DFT results

At the r²SCAN+rVV10 level, C26H22N6 [P-1] shows a shear modulus of 8.0 GPa, a Young modulus of 20.0 GPa, a Poisson's ratio of 0.26, a D<sub>calc</sub> of 1.44 g/cc, a bulk modulus of 13.3 GPa and a universal anisotropy of 1.6.

According to DFT-PBEsol, Mg2HfZrRh2Ga2 [P-4m2] has a mean density of states in a window of roughly ±0.4 eV centred on E<sub>F</sub> of 0.439 states/eV per atom and a ΔH<sub>mix</sub> relative to MgHfRhGa (F-43m) and MgZrRhGa (F-43m) of -0.581 meV atom⁻¹.

At the r²SCAN+rVV10 level, C<sub>11</sub>H<sub>10</sub>ClNO<sub>3</sub> [P2<sub>1</sub>, no. 4] shows a principal component of the electric field gradient at the nitrogen site of -7.45 ×10²¹ V/m², a (V<sub>xx</sub> − V<sub>yy</sub>)/V<sub>zz</sub> at the N site of 0.38, a N NQCC (absolute value) of 3.68 MHz, a highest ν<sub>NQR</sub>(N) of 3.12 MHz, a principal component of the electric field gradient at the chlorine site of 34.5 ×10²¹ V/m² and a (V<sub>xx</sub> − V<sub>yy</sub>)/V<sub>zz</sub> at the Cl site of 0.13.

According to DFT-r2SCAN, HfZr5S6 [P-62m] has an atomic volume of 19.8 Å³/atom.

At the DFT-r2SCAN level, La<sub>3</sub>Ni<sub>2</sub>IrZn<sub>3</sub> [P-62m, no. 189] shows an unscreened intraband plasma energy of 3.40 eV, a smallest principal Drude plasma energy ħω_p of 3.21 eV, a lowest plasmon frequency of 12.31 eV, a LSPR quality factor −ε′/ε″ (λ = 633 nm) of 0.36, a solar absorptance at zero transmittance of 37 % and a light transmittance τ<sub>v</sub> of a 10 nm layer of 28 %.

According to DFT-r2SCAN, Mg2PdO4 [Cmmm] (at 300 K) has a median group velocity of heat-carrying phonons along the direction of lowest thermal conductivity of 3.1 km/s and a median phonon lifetime (heat-carrying modes, minimum-κ direction) of 17 ps.

At the r²SCAN+rVV10 level, the LiZn<sub>2</sub>InS<sub>4</sub> (110) surface [I-42m, no. 121] shows a specific surface energy of 0.68 J/m².

At the DFT-r2SCAN level, Ca<sub>2</sub>FeNi<sub>3</sub>Ge<sub>4</sub> [P-4m2, no. 115] shows a ΔH<sub>f</sub> of -0.46 eV per atom.

According to DFT-r2SCAN, BaYNiS<sub>3</sub> [Cmcm, no. 63] has a ΔH<sub>f</sub> of -1.91 eV per atom.

According to r²SCAN+U, Y<sub>3</sub>CrO<sub>6</sub> [R-3, no. 148] has a bulk-to-shear modulus ratio of 2.40, a speed of longitudinal sound waves of 6.98 km/s, a v<sub>t</sub> of 3.62 km/s, a Debye-averaged speed of sound of 4.05 km/s, a Θ<sub>D</sub> of 507 K and a κ<sub>min</sub> of 1.4 W/mK.

At the strained cells' stresses (r²SCAN+rVV10) level, TlCuHfTe<sub>3</sub> [Pnma, no. 62] shows a longitudinal modulus M passed to AMSET of 63 GPa.

At the DFT-r2SCAN level, B2 MgAg [Pm-3m] shows a B<sub>0</sub> of 71 GPa. Experimentally, it has a bulk modulus of 64.8 GPa (beta', single crystal, 350 K, from single-crystal elastic constants).

At the DFT-r2SCAN level, Tb3Cu4Ge4 [Immm] shows a R at λ = 450 nm of 47 %, a R at λ = 550 nm of 43 %, a R at λ = 633 nm of 48 % and a R at λ = 650 nm of 49 %.

At the r²SCAN+rVV10 level, Sr<sub>5</sub>Ge<sub>2</sub>Bi<sub>2</sub> [Cmce, no. 64] shows a principal component of the electric field gradient at the germanium site of 0.73 ×10²¹ V/m², a (V<sub>xx</sub> − V<sub>yy</sub>)/V<sub>zz</sub> at the Ge site of 0.32, a Ge NQCC (absolute value) of 3.46 MHz, a highest ν<sub>NQR</sub>(Ge) of 0.571 MHz, a principal component of the electric field gradient at the bismuth site of -9.29 ×10²¹ V/m² and a (V<sub>xx</sub> − V<sub>yy</sub>)/V<sub>zz</sub> at the Bi site of 0.55.

According to r²SCAN+U, nickel(II) selenate [C2/c, no. 15] has an average Bader volume per Ni atom of 11.6 Å^3, an average Bader volume per Se atom of 7.8 Å^3 and an average Bader volume per O atom of 15.8 Å^3.

At the r²SCAN+rVV10 level, Co2Te [Cmcm] shows a total magnetic moment per atom of 1.04 μB/atom.

According to DFT-r2SCAN, Al₅CuPtSr [Imm2] has an absorptive part of the interband relative permittivity at 0.5 eV of 26, an absorptive part of the interband relative permittivity at 0.75 eV of 35, an absorptive part of the interband relative permittivity at 1 eV of 29, an absorptive part of the interband relative permittivity at 1.25 eV of 27, an absorptive part of the interband relative permittivity at 1.5 eV of 24 and an absorptive part of the interband relative permittivity at 2 eV of 24.

According to r²SCAN+U, MnTi<sub>2</sub>SbO<sub>8</sub> [Cmmm, no. 65] has a separation of the two highest valence bands in the VBM spin channel of 0.83 eV.

At the DFT-r2SCAN level, La<sub>4</sub>RhPt [C2/c, no. 15] shows a ΔH<sub>f</sub> of -0.71 eV per atom.

According to r²SCAN with HSE06 band edges, substitutional Mg on the In site (Mg<sub>In</sub>) in Sr<sub>2</sub>InNbO<sub>6</sub> [P2<sub>1</sub>/c, no. 14] (growth conditions most conducive to defect formation) (remark: further charges may be stable) has an E<sub>f</sub>(q = +2, E<sub>F</sub> = E<sub>VBM</sub>) of -0.54 eV and an E<sub>f</sub>(q = -1, E<sub>F</sub> = E<sub>VBM</sub>) of 2.10 eV.

At the DFT-r2SCAN level, lanthanum orthotantalate [P2<sub>1</sub>, no. 4] shows an electronic contribution to the dielectric constant from r2SCAN of 4.71. In the lab, LaTaO4 (monoclinic P21/c) shows an electronic permittivity of 4.63 (ceramic, 300 K, infrared reflectivity fit).

At the DFT-r2SCAN level, PaAmO<sub>4</sub> [P4/mmm, no. 123] shows an electron effective mass m<sub>n</sub>* (density of states) of 1.5 m_0, an effective conduction band density of states (300 K) of 4.5e+19 per cm³, a spacing of the two lowest conduction bands in the spin channel of the CBM of 0.19 eV, a hole mass of 3.9 m_0, a hole DOS mass m<sub>dh</sub> of 3.8 m_0 and a 300 K effective density of valence-band states N<sub>V</sub> of 1.8e+20 per cm³.

At the DFT-r2SCAN level, YGe on top of aluminum nitride (10-10) shows a specific interface energy γ<sub>i</sub> of 1.70 J/m².

According to r²SCAN+U, Na3Mg(CO3)(PO4) [P21/m] has a B<sub>0</sub> of 69 GPa.

According to DFT-r2SCAN, MgHfTa<sub>2</sub>N<sub>4</sub> [Pmma, no. 51] has a calculated electronic band gap of 0.00 eV.

According to DFT-r2SCAN, Ca2ZnSn [Fm-3m] (remark: metallic, and in good metals electrons carry most of the heat) has a bulk-to-shear modulus ratio of 1.26, a speed of longitudinal sound waves of 4.38 km/s, a v<sub>t</sub> of 2.72 km/s, a Debye-averaged speed of sound of 3.00 km/s, a Θ<sub>D</sub> of 300 K and a κ<sub>min</sub> of 0.61 W/mK.

According to DFT-r2SCAN, CaAg<sub>2</sub>Ga<sub>3</sub> [C2/m, no. 12] has a volume-normalized absorption cross section of a small nanosphere in water (400–700 nm) of 13 μm²/μm³ and a volume-normalized absorption cross section of a small nanosphere in water (700–1350 nm) of 3.6 μm²/μm³.

According to r²SCAN+rVV10, trimagnesium diantimonide [P-3m1, no. 164] has an atomic volume of 25.9 Å³/atom. Experiment gives it a volume of 26.18 Å³/atom (diffraction).

At the GW (G0W0@r²SCAN) level, Mg<sub>2</sub>Hf<sub>2</sub>SnO<sub>8</sub> [C2/m, no. 12] shows a calculated minimum vertical band gap of 6.085 eV.

At the DFT-HSE06 level, YPt2Ge2 [P4/nmm] shows a ΔH<sub>f</sub> of -1.02 eV per atom.

At the DFT-r2SCAN level, ScMgNi [Cmcm, no. 63] shows a Mg NQCC (absolute value) of 6.08 MHz, a highest ν<sub>NQR</sub>(Mg) of 1.81 MHz, a principal component of the electric field gradient at the nickel site of 5.95 ×10²¹ V/m², a (V<sub>xx</sub> − V<sub>yy</sub>)/V<sub>zz</sub> at the Ni site of 0.75, a Ni NQCC (absolute value) of 23.3 MHz and a highest ν<sub>NQR</sub>(Ni) of 12.7 MHz.

According to DFT-HSE06, Cu₃DyO₈Pb₂Sr₂ [P4/mmm] (remark: 4f moments left out) has a maximum absolute site-projected moment within Cu spheres of 0.67 μB.